When Bi substituting for Te (next to 5 Pb and 1 Sn) in Pb6SnTe7 [R-3] (1 in 14) is calculated with HSE06 hybrid DFT (remark: doubtful: the cells may differ in a second way, such as a distortion that only some of them made, so their differences needn't come from the stated change), the calculated widest gap near the Fermi level is 0.736 eV.
When MnP-type WP (uniaxial strain ∥ [100]: -1%) is calculated with r2SCAN+SOC, the volume is 14.5 Å³/atom. As measured, unstrained WP (Pnma) has a volume of 14.39 Å³/atom (diffraction).
We ran r2SCAN meta-GGA on LiSr2TcN4 [P21/m] and found that its quadrupole coupling size (Tc) is 9.53 MHz and its highest NQR line (Tc) is 1.49 MHz.
We ran Eliashberg theory (on r2SCAN's linear response, with PBEsol's spin-orbit correction) on hexagonal CaYIr4 [P6_3mc] and found that its Sommerfeld coefficient γ in r2SCAN, with any correction for spin-orbit coupling is 13.05 mJ/(mol K²), its superconducting temperature by anisotropic Eliashberg theory in r2SCAN, with any correction for spin-orbit coupling is 0.0 K, its electron-phonon coupling λ is 0.38, its superconducting temperature by isotropic Eliashberg theory in r2SCAN, with any correction for spin-orbit coupling is 0.0 K, its product of λ and the phonons' mean square energy in r2SCAN, with any correction for spin-orbit coupling is 97 meV² and its logarithmic mean energy of the phonons that couple is 14.5 meV.
We ran r2SCAN meta-GGA on the (11-20) rhombohedral HfNb3O6 surface [R-3] (top layer O, then O (out of NbO2), NbO (out of NbO2) and NbO, from the bulk band edges) and found that its surface ionization energy is 5.20 eV.
We ran HSE06 hybrid DFT on CdHg2S2Se [R3m] (-0.75% biaxial strain in the (0001) plane) and found that its calculated band gap is 0.64 eV.
We ran r2SCAN meta-GGA on orthorhombic Ti3GaB4 [Pmmm] and found that its elastic constant (C44) is 205 GPa, its elastic constant (C55) is 205 GPa and its elastic constant (C66) is 220 GPa.
We ran r2SCAN meta-GGA on rhombohedral Ba2GaTaO6 [R-3m] and found that its field gradient Vzz (Ga) is 1.31 ×10²¹ V/m², its field gradient's asymmetry (Ga) is 0.00, its quadrupole coupling size (Ga) is 5.41 MHz and its highest NQR line (Ga) is 2.71 MHz.
When p-type conduction in orthorhombic Ag5BiSe4 [Immm] is calculated with r2SCAN + spin-orbit coupling (remark: The undoped crystal's own electrons and holes change the coefficient by 10 μV/K or more up to 10¹⁹ per cm³ at 300 K, up to 10²⁰ at 600 K and up to 10²⁰ at 900 K, and the second set's often at heavier doping and lower temperature too. Those values, of which some even have their sign reversed, hang on the gap, and on giving electrons and holes the same relaxation time. r2SCAN usually makes a gap too narrow. HSE06 gives these bands a gap of 0.43 eV), the Seebeck coefficient at 900 K (doping 1e+18 per cm³) is -18 μV/K, the Seebeck coefficient at 900 K (doping 1e+19 per cm³) is -9 μV/K, the Seebeck coefficient at 900 K (doping 1e+20 per cm³) is 77 μV/K and the Seebeck coefficient at 900 K (doping 1e+21 per cm³) is 82 μV/K.
When Fm-3m SrTe(100) on P3221 SiO2(01-11) is calculated with r2SCAN+rVV10, the work of separation is 0.508 J/m², the shortest distance across is 2.24 Å and the interface dipole is -0.833 eV.
When hexagonal LiBaSb [P6_3/mmc] is calculated with r2SCAN meta-GGA, the energy of formation is -1.15 eV/atom.
We ran r2SCAN+rVV10 shifted to the HSE06 gap on rhombohedral SrOsCl6 [R-3m] and found that its refractive index at 589 nm (across c) is 2.27 and its refractive index at 589 nm (along c) is 2.31.
We ran r2SCAN+rVV10 on CaHgGa2Cl8 [R-3] and found that its energy above hull is 51 meV/atom, its cohesive energy is 3.22 eV/atom, its density is 3.39 g/cm³ and its formation energy with spin-orbit coupling is -1.585 eV/atom.
We ran HSE06 hybrid DFT on vacancy-assisted diffusion of substitutional Be on B sites in zincblende BN (q=-4) (remark: The guest and the vacancy have formal charges of one sign, so they may repel, and be kept together only by the definition) and found that its migration barrier (in all three dimensions) is 3.55 eV and its top of the highest hop in which the guest moves is 2.48 eV.
We ran r2SCAN meta-GGA on tetragonal Ti2Mn5AlB2 [P4/mbm] and found that its field gradient Vzz (Ti) is -1.74 ×10²¹ V/m², its field gradient's asymmetry (Ti) is 0.95, its quadrupole coupling size (Ti) is 10.4 MHz, its highest NQR line (Ti) is 2.01 MHz, its field gradient Vzz (Al) is 0.37 ×10²¹ V/m² and its field gradient's asymmetry (Al) is 0.00.
We ran r2SCAN meta-GGA on tetragonal La5MgIn4 [P4/mmm] and found that its states at the Fermi level per eV per atom of its element (La 5d) is 0.98, its states at the Fermi level per eV per atom of its element (La 4f) is 0.092, its states at the Fermi level per eV per atom of its element (In 5s) is 0.041 and its states at the Fermi level per eV per atom of its element (In 5p) is 0.36.
When the (110) tetragonal Nb3Ni2 surface [I4/mmm] (film 4.5 angstroms in thickness) is calculated with r2SCAN meta-GGA, the mean distance to the nearest neighbour is 2.480 Å, the distance between the film's outermost nuclei is 2.222 Å and the shortest distance between two atoms is 2.413 Å.
When tetragonal Sc3MgCo2 [P4/mmm] is calculated with r2SCAN meta-GGA (remark: metallic, and in good metals electrons carry most of the heat), the bulk over shear modulus is 1.42, the longitudinal sound speed is 5.79 km/s, the transverse sound speed is 3.49 km/s, the mean sound speed is 3.86 km/s, the Debye temperature is 435 K and the minimum lattice thermal conductivity is 1.0 W/(m K).
When orthorhombic BaVOF5 [Pbcm] is calculated with r2SCAN meta-GGA, the elastic constant (C44) is 16.4 GPa, the elastic constant (C55) is 2.7 GPa and the elastic constant (C66) is 4.9 GPa.
When hexagonal Mg14ZrBi [P-6m2] is calculated with r2SCAN meta-GGA, the plasma frequency is 3.49 eV, the rms Fermi velocity is 4.79 ×10⁵ m/s, the resistivity times mean free path is 21.7 ×10⁻¹⁶ Ω m², the lowest plasma frequency is 2.78 eV, the highest plasma frequency is 3.80 eV and the resistivity times mean free path along best axis is 18.9 ×10⁻¹⁶ Ω m².
When Pd3PtIn4 [R3] is calculated with r2SCAN meta-GGA, the colour CIELAB (L*) is 82, the colour CIELAB (a*) is -2, the colour CIELAB (b*) is 6 and the colour CIELAB (C*) is 6.
When orthorhombic YMoRu [Imma] is calculated with r2SCAN meta-GGA, the resistivity times mean free path along worst axis is 12.4 ×10⁻¹⁶ Ω m².
We ran HSE06 hybrid DFT on orthorhombic K2BaSnTe4 [P2_12_12] (non-spin-polarized) and found that its calculated band gap is 1.72 eV.
We ran r2SCAN meta-GGA on hexagonal EuSi2 [P6/mmm] and found that its plasma frequency is 3.23 eV, its rms Fermi velocity is 4.21 ×10⁵ m/s, its resistivity times mean free path is 21.3 ×10⁻¹⁶ Ω m², its lowest plasma frequency is 2.47 eV, its highest plasma frequency is 3.54 eV and its resistivity times mean free path along best axis is 18.1 ×10⁻¹⁶ Ω m².